Computed values

| compound | space group | case | observed | method | remark | result |
|---|---|---|---|---|---|---|
| Mg3SeS2 | Cc | - | - | r2SCAN | - | hole effective mass m_h* normal to the (001) plane 0.80 m_0; hole effective mass along [100] 3.0 m_0; effective mass of holes in the b direction 6.2 m_0 |
| C2H6Cd | P21/c | +2.25% [010]/[100] shear strain | - | r2SCAN+D3(BJ) | - | harmonic mean of the directional hole effective masses 1.374 m_0; strain energy 0.086 meV per atom; shearing stress (τ) 0.132 GPa |
| Fe3InSnS2 | R-3m | - | - | r2SCAN | - | average Bader volume per Fe atom 12.2 Å3; average Bader volume per In atom 19.7 Å3; average Bader volume per Sn atom 21.3 Å3; average Bader volume per S atom 20.6 Å3 |
| RbNaAsH | P3m1 | - | - | r2SCAN+rVV10 | - | electron effective mass m_n* (density of states) 0.27 m_0; electron effective density of states (Nc) at 300 K 3.4e+18 per cm³; energy separation between the two lowest conduction bands 1.38 eV; m_h* 1.6 m_0; hole DOS mass m_dh 2.5 m_0; effective density of states in the valence band at 300 K 9.9e+19 per cm³ |
| cubic aluminum monophosphide | - | P self-interstitial, in the growth limit that most favours this defect | - | r2SCAN with HSE06 band edges | - | defect formation energy ΔH_D,q (q = +3, E_F = E_V) 2.05 eV; defect formation energy ΔH_D,q (q = +2, E_F = E_V) 2.30 eV; defect formation energy ΔH_D,q (q = +1, E_F = E_V) 2.25 eV; defect formation energy ΔH_D,q (q = 0, E_F = E_V) 3.56 eV; defect formation energy ΔH_D,q (q = -1, E_F = E_V) 5.01 eV |
| CrFe5Al2 | I4/mmm | under uniaxial strain of +2.4% in the [001] direction, other dimensions fixed | - | PET-OMat-S (machine-learned potential) | - | strain energy 4.370 meV per atom; tension-positive uniaxial stress 4.857 GPa |
| MgBi4O8 | P-1 | +2% (001) biaxial strain, out-of-plane dimension fixed | - | GW (G0W0 from HSE06) | - | calculated smallest direct gap 2.569 eV |
| Cs2PtHg | P-3m1 | - | - | r2SCAN | - | product of resistivity and electron mean free path along the least favourable axis 114 ×10⁻¹⁶ Ω m² |
| Hg2GaAl | C2/m | lattice parameters set to Zn2GaAl values | - | PBEsol | - | lowest q = 0 optical phonon frequency ν_opt (minus sign if imaginary) 59.01 cm^-1 |
| Ba2AgIn3Sn4 | P-4m2 | neutral In-site vacancy (4-fold site), 30-atom supercell | - | r2SCAN+SOC | - | near-Fermi-level density of states (DOS, window half-width ≈ 0.4 eV) 0.332 states/eV per atom |
| Sr2ThS4 | Pbam | - | - | r2SCAN+rVV10 shifted to the HSE06 gap | - | direct optical absorption onset E_onset at 1 μm⁻¹ 3.84 eV; calculated E_onset − E_g 0.35 eV; direct optical absorption onset E_onset at 10 μm⁻¹ 4.34 eV; α_dir(589 nm) 0.00 per μm; photovoltaic efficiency limit of a 0.5 μm film from direct optical transitions 0.3 % |
| VO2 | C2 | - | - | r2SCAN+U | - | modulus of rigidity 62 GPa; Young modulus 165 GPa |
| Bi2S6O21 | P-1 | - | - | HSE06 | - | calculated bandgap 6.02 eV |
| MgAl2SiN4 | I-42m | - | - | r2SCAN | - | lattice thermal conductivity along the a axis at 300 K from the Boltzmann transport equation with r2SCAN 125.91 W/m·K; κ_L along b at 300 K (r2SCAN, phonon BTE) 125.91 W/m·K; κ_L,c(300 K) from DFT (r2SCAN) + phonon BTE 119.09 W/m·K; phonon mean-free-path at a normalised accumulated thermal conductivity of 0.5 at 300 K (Peierls–Boltzmann equation, r²SCAN) 169.7 nm; directionally averaged lattice thermal conductivity κ_l at 300 K for a monoisotopic composition (Peierls–Boltzmann equation, r2SCAN) 131.76 W/m·K; four-phonon scattering rate of heat-carrying phonons normalized to their total rate at 300 K (Boltzmann equation, r2SCAN functional) 1.8 % |
| Sn2(SO4)3 | P-1 | - | - | r2SCAN | - | energy above hull (E_hull) 1 meV per atom; cohesive energy 4.38 eV atom⁻¹; ρ_calc 3.76 g/cm^3; formation energy E_f calculated with spin–orbit coupling (SOC) -1.466 eV atom⁻¹ |
| layered perovskite Rb2La2Ti3O10 | - | (001) face | - | r2SCAN+U+rVV10 | - | surface energy per unit area 0.27 J m-2 |
| ErSCl | Pmmn | - | - | PBEsol+SOC | - | magnetic moment per atom 0.94 μB/atom |
| 3R-WS2 | R3m | - | WS2 (P63/mmc): refractive index 3.75 (at 1550 nm, in the basal plane, spectroscopic ellipsometry); WS2 (layered, uniaxial, P63/mmc): refractive index 2.44 (at 1550 nm, along c, spectroscopic ellipsometry) | r2SCAN and r2SCAN+rVV10 | - | refractive index n_⊥ for polarisation normal to c 3.652; n (E ∥ c) 2.342 |
| AgFeF5 | C2/c | - | - | HSE06 | - | largest absolute integrated magnetization in any Fe atomic sphere 4.06 μ_B; largest absolute integrated magnetization in any Ag atomic sphere 0.61 μ_B; largest absolute integrated magnetization in any F atomic sphere 0.14 μ_B |
| VNiSb | P4/nmm | - | - | r2SCAN | - | calculated bandgap 0.00 eV |
| zinc fluorogermanate (ZnGeF6) | P-31c | - | - | OFR2 | doubtful | harmonic mean of the directional hole effective masses 4.723 m_0 |
| La6Pd2Sn | Immm | - | - | r2SCAN | - | density of states at the Fermi energy 0.93 per eV per atom |
| rock-salt TiC | Fm-3m | - | bulk modulus 242 GPa (cubic, polycrystal, 293 K) | r2SCAN | - | compression modulus 264 GPa |
| glassy Hf16.67Si16.67O66.67 | - | C interstitial, mean of the sampled sites, Fermi energy at the valence band edge, relative to graphitic carbon | - | r2SCAN | the same calculation in HSE06 failed its lab check; a learned potential made the glass | defect formation energy (q = -3) 14.30 eV |
| Sr2ZnCdC4N8 | Amm2 | - | - | SevenNet-0 (machine-learned potential) | doubtful: the cell and its end members may not have kept one structure | ΔH_mix relative to SrZnC2N4 (Cmcm) and SrCdC2N4 (Cmcm) 6.652 meV per atom |
| HgGa4As4Se | R3m | - | - | HSE06 + spin-orbit coupling | - | intrinsic Seebeck coefficient at 600 K with DOS scattering -756 uV/K; intrinsic Seebeck coefficient at 900 K with DOS scattering -497 uV/K |
| Ti2Pd2Au | Cmcm | - | - | PBEsol | - | magnetic moment per atom 0.00 μB/atom |
| SrAgGa2Ge | Imm2 | - | - | r2SCAN | - | product of resistivity and electron mean free path along the least favourable axis 30.3 ×10⁻¹⁶ Ω m² |
| La2Sb | I4/mmm | - | - | r2SCAN+rVV10 | - | d ln M/d ln V 2.30; hydrostatic bulk modulus 55.0 GPa |
| Mg2Au | P-62m | - | - | r2SCAN | - | Fermi-level density of states g(E_F) in the presence of SOC 0.27 per eV per atom |
| Y3Ag4Sn4 | Immm | - | - | r2SCAN | - | cell volume per atom 23.2 A^3/atom |
| cubic Y2O3 | Ia-3 | Zr on Y's site next to a vacancy of Y | - | HSE06 | the host may rearrange around Zr_Y–v_Y(+1) | E_b for (Zr_Y-V_Y) (q = +1) from Zr_Y (q = +1) + V_Y (q = 0) (positive = bound) 0.34 eV |